KRhSe2 (space group R3m) (+3% biaxial strain in the (0001) plane) was studied in rev-vdW-DF2, where its ΔE vs. the undeformed cell equals 15.33 meV/atom and its mean biaxial stress (tension positive) equals 3.371 GPa.
rock-salt zirconium nitride (space group Fm-3m) was studied in vdW-DF2, where its atomic volume equals 13 Å^3/atom. As measured, it has a volume of 11.99 Å³/atom (diffraction).
As3Ru2Sb (space group Pm) (at 600 K) was studied in DFT-r2SCAN, where its cubic-to-harmonic force ratio in percent at classical thermal displacements equals 18, its % of heat-carrying phonon scattering from 4ph processes equals 10 and its coherences' conductivity κ_C as a percentage of total lattice thermal conductivity equals 1.
AgBa4Mg (space group P4/mmm) was studied in DFT-r2SCAN, where its unscreened free-carrier plasma energy ħω_p equals 2.45 eV, its smallest principal value of unscreened ħω_p equals 1.18 eV, its lowest-energy plasmon equals 7.48 eV, its Q_LSP (−ε′/ε″) at 633 nm equals 0.42, its solar absorptance of an opaque sample equals 47 % and its light transmittance τ_v of a 10 nm layer equals 50 %.
Within DFT-r2SCAN, Fe11Si (space group Cmmm) (at 9 GPa) is found to have a D(E) averaged from about 0.4 eV below to about 0.4 eV above E_F of 0.583 states/eV per atom, a spin polarisation near the Fermi level of -32.17 % and a largest single-site spin moment (m_max) of 2.640 μB.
A Ti_Al center in AlLiO6Si2 (space group C2/c) was studied in DFT-HSE06, where its charge-state transition level (1+/0) referenced to the VBM equals 3.70 eV, its charge-state transition level (1+/0) under the CBM equals 3.84 eV, its charge-state transition level (0/1-) referenced to the VBM equals 6.08 eV, its charge-state transition level (0/1-) under the CBM equals 1.46 eV, its charge-state transition level (1-/3-) referenced to the VBM equals 7.12 eV and its charge-state transition level (1-/3-) under the CBM equals 0.42 eV.
Holes in HfZr2Ni3PdAs4 (space group Pm) was studied in HSE06 + SOC, where its thermoelectric power (TEP) at 600 K with doping of 1e+18 per cubic centimetre equals 4 μV K⁻¹, its thermoelectric power (TEP) at 600 K with doping of 1e+19 per cubic centimetre equals 5 μV K⁻¹, its thermoelectric power (TEP) at 600 K with doping of 1e+20 per cubic centimetre equals 8 μV K⁻¹ and its thermoelectric power (TEP) at 600 K with doping of 1e+21 per cubic centimetre equals 20 μV K⁻¹.
CFe2Ge2HfY (space group Cm) was studied in PET-OMat-S (machine-learned potential) (remark: without LO-TO splitting), where its maximum zone-center phonon frequency (no LO-TO splitting) equals 915 1/cm.
193Ir Mössbauer spectroscopy of IrLaNi (space group Imma) was studied in DFT-r2SCAN, where its isomer shift (IS) at the Ir site relative to Ir metal equals 1.31 mm/s.
C2ThU (space group R-3m) was studied in DFT-r2SCAN (remark: the magnetic order is undecided), where its largest atomic magnetic moment equals 0.33 μB, its μ_0M equals 0.00 T, its Fermi-level spin polarization magnitude equals 0.00 % and its ferromagnetic stabilization energy relative to the lowest competing magnetic order equals -3 meV per magnetic atom.
Hf2PS2 (space group R-3m) was studied in r2SCAN+rVV10, where its 11 component of the elastic stiffness tensor in Voigt notation equals 178 GPa, its 12 component of the elastic stiffness tensor in Voigt notation equals 41.8 GPa, its 13 component of the elastic stiffness tensor in Voigt notation equals 16.4 GPa, its 33 component of the elastic stiffness tensor in Voigt notation equals 56.4 GPa, its 44 component of the elastic stiffness tensor in Voigt notation equals 15.1 GPa and its 14 component of the elastic stiffness tensor in Voigt notation equals -5.7 GPa.
Cr3S3Se3V (space group P1) was studied in GAM (remark: not the ground state), where its E_form equals -0.4 eV/atom.